DFT results

PBEsol predicts that ZnHgSSe [P3m1] (biaxially strained by -1.5% in the (101̄0) plane) (remark: doubtful: the gap is so narrow that the bands may be inverted) has a directionally averaged hole effective mass (harmonic mean) of 0.111 mₑ.
PET-OMAD-S (machine-learned potential) gives strontium thioaluminate [I422] an enthalpy of formation of -1.46 eV atom⁻¹.
PBEsol predicts that a (112̄0)-oriented film of Cs₂KI₃ (film thickness ~10 Å, {110}-oriented with respect to the parent cubic axes) has a lattice parameter a of 9.070 Å, a cell parameter along the b axis of 12.94 Å, a mean nearest-neighbour distance of 3.572 Å and a z_max − z_min of the atomic positions of 8.182 Å.
r2SCAN predicts that Li₂HgGeO₄ [I4̄2m] has an oxygen electric field gradient (V_zz) of 7.83 ×10²¹ V/m², an asymmetry parameter of the electric field gradient at O of 0.91, an unsigned quadrupole coupling constant (QCC) of O of 4.84 MHz and a frequency of the uppermost O NQR line of 1.30 MHz.
r²SCAN+rVV10 predicts that hexagonal Dy(101̄1)/cubic KHgF₃(110) (remark: this method failed a lab check: work of separation) has a work per unit area to separate the interface into two free surfaces of 6.98 J/m^2.
r2SCAN gives Sr3P3N7 [P2/c] (at 600 K) a median MFP of heat-carrying phonons of 16 nm, a median speed of heat-carrying phonons of 3.2 km s⁻¹ and a κ-weighted median phonon relaxation time of 4.9 ps.
r²SCAN+rVV10 and r²SCAN gives BaTeS₂ [Imm2] an electron Fröhlich coupling constant of 1.80, an electron polaron binding energy of 41 meV, a polaron effective mass m*_p (electron) of 1.7 mₑ, a hole Fröhlich parameter α_h of 1.26, a polaronic binding energy of a hole of 28 meV and a polaron-renormalized hole effective mass of 0.70 mₑ.
HSE12s predicts that Th₂FeSnN₂As₂ [P4̄m2] has a calculated E_g of 0.00 eV.
r²SCAN with HSE06 band edges gives a vacant oxygen site (Va_O) in BaIn₂O₄ [P2₁/m] (Wyckoff 2e, x = 0.64, y = 0.25, z = 0.07) (remark: further charges may be stable) a (2+/1+) charge transition level above the VBM of 2.62 eV, a (2+/1+) charge transition level below the CBM of 1.08 eV, a (1+/0) charge transition level above the VBM of 2.81 eV and a donor ionization energy (1+/0) of 0.90 eV.
PBEsol gives Eu₂Mg₂SiGe [Pmc2₁] a lowest ω_opt(Γ) (< 0 if imaginary) of 65.20 cm-1.
r2SCAN gives Y2BiIrO8 [Cmmm] (at 300 K) a phonon thermal conductivity along the a axis of 13 W/(m K), a lattice thermal conductivity along the b axis of 9.4 W/(m K) and a lattice part of the thermal conductivity along c of 19 W/(m K).
r2SCAN gives CaFe₄Al₆Si₂ [Immm] a K_0 of 117 GPa.
r²SCAN+U gives Mg5MnO6 [C2/m] a ⟨μ_spin(Mn)⟩ including induced moments of 5 μB.
When Ba2BiSbO6 (R-3) is measured, the volume is 15.66 Å³/atom (diffraction). SCAN+rVV10 gives Ba₂BiSbO₆ [R3̄] a V/N of 15.6 Å³/atom.
r2SCAN gives BaOs₂Si₂ [Fddd] an average interband contribution to Im(ε) in the 800–2500 nm range of 18.
r2SCAN gives ScCu₂P₂ [P3̄m1] a small-sphere absorption in water over the 400–700 nm range of 15 μm²/μm³ and a small-sphere absorption in water over the 700–1350 nm range of 13 μm²/μm³.
r2SCAN gives Ba2Mg4GaSi3 [P-4m2] an unsigned quadrupole coupling constant (QCC) of Ga of 53.7 MHz and a frequency of the uppermost Ga NQR line of 26.9 MHz.
r2SCAN predicts that Ba₂NbO(PO₄)₂F [P2₁] has a mean Bader charge on barium atoms of 1.71 e, a mean Bader charge on niobium atoms of 2.91 e, a mean Bader charge on phosphorus atoms of 3.87 e, a mean Bader charge on oxygen atoms of -1.47 e and a mean Bader charge on fluorine atoms of -0.81 e.
r2SCAN gives BaZnB₂O₅ [C2] a powder d_eff of 1.69 pm/V, a largest nonlinear optical coefficient d with fundamental and second harmonic polarised in the same direction of 2.81 pm/V and a Miller's rule coefficient Δ of 0.256 pm/V.
r²SCAN+rVV10 gives KHfCl₁₄ [P1] a V/N of 29.6 Å³/atom.
In experiments on PdGa (P213), a = 4.896 Å (cubic P2_13, single crystal, single-crystal X-ray diffraction). PBEsol predicts that B20 PdGa has a lattice parameter a of 4.880 Å, a theoretical density of 10.07 g/cm3 and a mean nearest-neighbour distance of 2.531 Å.
r²SCAN+rVV10 gives FrNa₂NbSe₄ [I4̄2m] a niobium electric field gradient (V_zz) of -2.12 ×10²¹ V/m², an asymmetry parameter of the electric field gradient at Nb of 0.00, an unsigned quadrupole coupling constant (QCC) of Nb of 16.4 MHz, a frequency of the uppermost Nb NQR line of 2.74 MHz, a selenium electric field gradient (V_zz) of 1.79 ×10²¹ V/m² and an asymmetry parameter of the electric field gradient at Se of 0.82.
r²SCAN+rVV10 with HSE06 band edges predicts that a sulfur atom occupying a chlorine lattice site (S_Cl) in PrErH₂Cl₄ [P6̄m2] (Wyckoff site 2h, x = 1/3, y = 2/3, z = 0.37) (remark: 4f levels left out) has a (1+/1-) charge transition level above the VBM of 2.80 eV and a (1+/1-) charge transition level below the CBM of 2.20 eV.
r2SCAN predicts that WNi₂Rh₂ [C2/m] has a rhodium electric field gradient (V_zz) of -4.46 ×10²¹ V/m² and an asymmetry parameter of the electric field gradient at Rh of 0.58.
r²SCAN+rVV10 gives Sc₄GeTe₄ [C2/m] (at T = 300 K) a κ_ph of 5.3 W/(m K), a κ_L (isotopically pure) of 5.4 W/(m K), a lattice thermal conductivity at a grain size of 100 nm of 3.1 W/(m K), a lattice thermal diffusivity of 3.5 mm²/s, an isochoric heat capacity per unit volume of 1.49 MJ/(m³ K) and a heat-capacity-weighted anharmonic phonon linewidth as a percentage of frequency of 1.0.
r2SCAN gives CoRh₄ZnGa₂ [P4/mmm] a magnetization M of 0.41 μB/atom.
r2SCAN gives MgCu₅ [Cmmm] a L* (CIELAB colour) of 87, a CIELAB a* (+ red, − green) of 4, a CIE b* of 17 and a C* of 18.
evGW@r²SCAN predicts that Mg5CdZn2O8 [P4/mmm] has a calculated E_g of 3.11 eV.
r2SCAN predicts that ZnPt2RhO6 [Cmmm] has a magnetization M of 0.04 μB/atom.
HSE06+D3(BJ) predicts that Ca3Fe2O5Br2 [I4/mmm] (-4.5% biaxial strain in the (001) plane) (remark: doubtful: the k-mesh, or the interpolation on it, may be too coarse) has a calculated E_g of 0.00 eV.
r2SCAN predicts that Sr-hardystonite (strontium zinc silicate) has an average on-site force constant of Sr of 111 N/m, an average on-site force constant of Zn of 201 N/m, an average on-site force constant of Si of 748 N/m and an average on-site force constant of O of 292 N/m.
HSE06+D3 gives HfRuI6 [P-31m] (-1.5% biaxial strain in the (0001) plane) (remark: without LO-TO splitting) a highest optical phonon frequency at Γ of 209 cm-1.